Computed values

r2SCAN gives Rb2TiCl2F4 (C2/m, No. 12) a me* (DOS) of 29 m0, a conduction band effective density of states Nc at 300 K of 3.9e+21 per cm³, an E_CB2 − E_CB1 of 0.00 eV, a hole eff. mass of 7.7 m0, a hole density-of-states effective mass of 11 m0 and an effective density of states for holes at T = 300 K of 8.9e+20 per cm³.
r2SCAN+rVV10 gives K2Pd2NpSe4 (C2/m, No. 12) a magnetic moment at the Pd site of -0.09 Bohr magnetons and a magnetic moment at the Np site of 3.13 Bohr magnetons.
r2SCAN gives Sc3HfCo4 (Pmmm) (remark: metallic, and in good metals electrons carry most of the heat) a Pugh's ratio B/G of 1.59, a longitudinal sound velocity vL of 5.37 km s⁻¹, a shear wave velocity of 3.14 km s⁻¹, a mean acoustic wave velocity of 3.48 km s⁻¹, a Debye characteristic temperature of 415 K and a lower limit of lattice thermal conductivity of 1.0 W/(m·K).
r2SCAN+rVV10 with HSE06 band edges gives Cu2GeS3(010) with a TiSe2(0001) overlayer, lattice match 2 (remark: this method failed a lab check: a barrier's change between two metals on one substrate) an n-type Schottky barrier of 0.618 eV and a p-type Schottky barrier of 0.612 eV.
r2SCAN+U gives CoV3Sb2(PO4)6 (P1) a P–O nearest-neighbor distance of 1.49 Å, a V–O nearest-neighbor distance of 1.79 Å, a Co–O nearest-neighbor distance of 1.96 Å and a Sb–O nearest-neighbor distance of 2.03 Å.
HSE06 predicts that the Mg–N complex (Mg(Zr)–N(O)) in m-zirconium(IV) oxide (remark: Mg_Zr–N_O(+5) has rearranged away from the named sites; Mg_Zr–N_O(+5) may not be converged) has a total magnetization for charge state q = +5 of 0 Bohr magnetons.
OFR2 gives MnCo2Si (Fm-3m, No. 225) (on the lattice of MnRh2Si) a magnetic moment per atom of 1.25 μ_B/atom. In experiments on unstrained MnCo2Si (Fm-3m), the saturation moment per atom is 1.225 μB.
r2SCAN+rVV10 predicts that Ni(111) on Y2Si2O7(110) (thortveitite structure) (remark: this method failed a lab check: a work of adhesion's change between two substrates) has a work of interfacial separation per unit area of 1.21 J/m^2, a work of adhesion (lesser of the work of separation and twice the metal surface energy) of 1.21 J/m^2 and a contact angle (CA) of 121 °.
HSE06+D3 predicts that HfRuIBr5 (Cm, No. 8) (remark: doubtful: the cell and its end members may not have kept one structure) has an alloy formation enthalpy from the P-31m parent compounds HfRuI6 and HfRuBr6 of 2.161 meV/atom.
r2SCAN predicts that NiPt3 (Cmmm, No. 65) has a V/N of 14.4 Å3/atom.
r2SCAN gives Sc3Te (P4/mmm, No. 123) a Sc–Te nearest-neighbor distance of 3.12 Å and a first-neighbor distance r(Sc–Sc) of 3.16 Å.
PBEsol gives NaLuTe2 (P-6m2, No. 187) an E_f of -0.98 eV/atom.